1. Ga₃Ag₅Ba₂ [No. 115]: r²SCAN magnetic moment 0.00 μB per atom
2. CaSn2S4 [Pnma]: r2SCAN+rVV10 cell volume per atom 27.1 A^3/atom
3. ScGa2Al2N5 [R3m], -1% biaxial strain in the (0001) plane: HSE06 wavenumber of the lowest-lying optical phonon at the Brillouin zone centre (negative if imaginary) 61.79 cm⁻¹
4. NiLaO₂ [No. 123], under uniaxial strain of +0.8% in the [001] direction: optPBE-vdW magnetic moment 0.04 μB per atom
5. CuMgSe₂O₆ [No. 12]: r²SCAN rms vibrational amplitude of Cu in the a direction at 298 K 0.117 Å, Cu rms displacement from equilibrium along b, ⟨u_b²⟩^(1/2), at 298 K 0.075 Å, r.m.s. amplitude of thermal vibration of Cu along the c-axis at T = 298 K 0.085 Å, rms vibrational amplitude of Mg in the a direction at 298 K 0.106 Å, Mg rms displacement from equilibrium along b, ⟨u_b²⟩^(1/2), at 298 K 0.100 Å, r.m.s. amplitude of thermal vibration of Mg along the c-axis at T = 298 K 0.089 Å
6. TiYGe [No. 139]: r²SCAN 1D u_rms(Y) at 298 K 0.075 Å, 1D u_rms(Ti) at 298 K 0.081 Å, 1D u_rms(Ge) at 298 K 0.076 Å
7. AlTe [P-6m2]: r2SCAN+rVV10 energy separation between the two highest valence bands 0.98 eV
8. NiFe₈ [No. 139]: r²SCAN abs. cross section per particle volume (small sphere in water, 400–700 nm) 16 μm²/μm³, abs. cross section per particle volume (small sphere in water, 700–1350 nm) 5.4 μm²/μm³
9. TlPuS2 [R-3m]: r2SCAN+rVV10 E_form -1.52 eV/atom
10. SnLiCl₃ [No. 161]: r²SCAN shear modulus μ 6 GPa, Young's modulus E 16 GPa
11. RuNb₂B₂ [No. 128]: the RPA on formation and cohesion (on r2SCAN's orbitals) energy of formation from the elements within the RPA -0.68 eV/atom, atomisation energy per atom within the random phase approximation (RPA) 7.02 eV/atom
12. AlAuPtSc [No. 216]: r²SCAN near-Fermi-level density of states (DOS, window half-width ≈ 0.2 eV) 0.434 states/eV per atom, ⟨vF⟩ 7.674 10⁵ m/s
13. Al₆ZrSc₅ [No. 71]: r²SCAN minimum Sc–Al interatomic distance 2.89 Å, minimum Zr–Al interatomic distance 2.93 Å
14. CH₇CuN₉ [No. 15]: r2SCAN+rVV10 minimum N–H interatomic distance 1.02 Å, minimum C–H interatomic distance 1.08 Å, smallest nitrogen–nitrogen separation d_min 1.18 Å, minimum C–N interatomic distance 1.33 Å, minimum Cu–N interatomic distance 2.00 Å
15. Sr₂HCl₂F [No. 115]: r²SCAN convex hull distance ΔE_hull 3 meV atom⁻¹, cohesive energy per atom 4.28 eV/atom, ρ_calc 3.74 g/cm3
16. V4AuAlC2 [P-6m2]: r²SCAN (remark: metallic, and in good metals electrons carry most of the heat) Wiedemann–Franz electronic thermal conductivity at room temperature 28 W/m-K, ratio of bulk to shear moduli (K/G) 1.68, longitudinal wave velocity 6.75 km s⁻¹, speed of sound (transverse waves) 3.89 km s⁻¹, average elastic wave velocity vm 4.32 km s⁻¹, T_Debye 560 K, κ_min 1.5 W/m-K
17. BiGaTeO6 [P312], at 600 K: r²SCAN size of cubic forces relative to harmonic forces in per cent for classical thermal motion 18, percentage contribution of four-phonon processes to the scattering of heat-carrying phonons 14, off-diagonal contribution to lattice thermal conductivity in percent 15
18. 2D heterostructure Mo₀.₇₅W₀.₂₅Se₂/WSe₂: r2SCAN+rVV10 interlayer binding energy per unit area 17.4 meV/Å^2, interface spacing 3.54 Å, interface dipole Δ 0.0367 eV
19. RbAlN₄H₈ [No. 85], p-type transport: r2SCAN + spin-orbit coupling (remark: The holes are so heavy that they may hop rather than move in bands, which the calculation assumes) (PF/τ)_max (300 K) 12 ×10¹⁰ W/(m K² s), (PF/τ)_max (600 K) 17 ×10¹⁰ W/(m K² s), (PF/τ)_max (900 K) 17 ×10¹⁰ W/(m K² s)
20. AlZn₃Pd₄Sr₂ [No. 115], neutral vacant Zn site (Va_{Zn}) (4-fold site), relative to the pure elements, supercell of 30 atoms: HSE06 (remark: doubtful: it includes the strain energy of another functional's geometry) formation energy 1.12 eV
21. NaSbO₂ [No. 15]: HSE06 theoretical lowest direct bandgap 2.38 eV, theoretical energy gap including spin-orbit interaction 2.33 eV, theoretical Eg^dir (with SOC) 2.39 eV
22. monolayer SnSe2 on Ti(10-10): r2SCAN+rVV10 (remark: the sheet didn't stay whole) unrelaxed work of separation W_sep 7.140 J/m², interfacial separation d_int 1.282 Å, contact work function 4.016 eV, change in vacuum level upon adsorption of the 2D material 1.538 eV
23. AlMg₃Y₄ [No. 166]: r²SCAN mean imaginary part of the interband dielectric function from 800 to 2500 nm 22
24. Cu2InAlS4 [I-42m], electrons: r2SCAN + spin-orbit coupling (remark: The undoped crystal's own electrons and holes change the coefficient by 10 μV/K or more up to 10¹⁸ per cm³ at 900 K, and the second set's often at heavier doping and lower temperature too. Those values hang on the gap, and on giving electrons and holes the same relaxation time. r2SCAN usually makes a gap too narrow. HSE06 gives these bands a gap of 1.75 eV) thermoelectric power (TEP) at room temperature with doping of 1e+18 per cubic centimetre -293 uV/K, thermoelectric power (TEP) at room temperature with doping of 1e+19 per cubic centimetre -122 uV/K, thermoelectric power (TEP) at room temperature with doping of 1e+20 per cubic centimetre -35 uV/K
25. Ga₅Pt₂Y₄ [No. 10]: r²SCAN DOS at the Fermi level 0.52 per eV per atom
26. amorphous Sn72Al28 oxide: r2SCAN+rVV10 (remark: a learned potential made the glass) Cahill-Watson-Pohl minimum thermal conductivity at room temperature 1.1 W/m-K, κ_min (Cahill-Pohl, high-T limit) 1.2 W/m-K, longitudinal wave velocity 5.67 km s⁻¹, transverse sound velocity 2.97 km s⁻¹
27. MnSb₂ [No. 140]: r²SCAN near-Fermi-level density of states (DOS, window half-width ≈ 0.2 eV) 0.470 states/eV per atom, highest spin moment of any atom 3.876 μB; vs experimental value: MnSb2 (Pnnm): ordered moment = 2.7 μB (for Mn, 4 K, powder neutron diffraction)
28. Ir6Al2B [Fm-3m]: r²SCAN mean net atomic charge of Ir from Bader analysis -0.79 e, mean net atomic charge of Al from Bader analysis 2.19 e, mean net atomic charge of B from Bader analysis 0.36 e
29. Zn₂BaO₃ [No. 71], (011) slab: r²SCAN VBM depth below vacuum 3.28 eV
30. Ag₂Y₂Sr [No. 127]: r²SCAN EFG tensor eigenvalue Vzz for Sr 5.87 ×10²¹ V/m², strontium electric field gradient (EFG) asymmetry parameter 0.00, abs(CQ) for Sr 43.3 MHz, highest Sr NQR frequency 7.22 MHz, EFG tensor eigenvalue Vzz for Y 6.38 ×10²¹ V/m², yttrium electric field gradient (EFG) asymmetry parameter 0.28
31. CaPd4Ga8 [I4/mmm]: r²SCAN palladium 4d occupation number per atom 9.3, normalized first moment of the occupied Pd 4d projected density of states about EF -3.86 eV, gallium 4s occupation number per atom 1.1, normalized first moment of the occupied Ga 4s projected density of states about EF -6.80 eV, gallium 4p occupation number per atom 2.2, normalized first moment of the occupied Ga 4p projected density of states about EF -4.02 eV
32. CoPt2Sn [P4/mmm]: PET-OMat-S (machine-learned potential) (remark: not the ground state) wavenumber of the lowest-lying optical phonon at the Brillouin zone centre (negative if imaginary) 63.05 cm⁻¹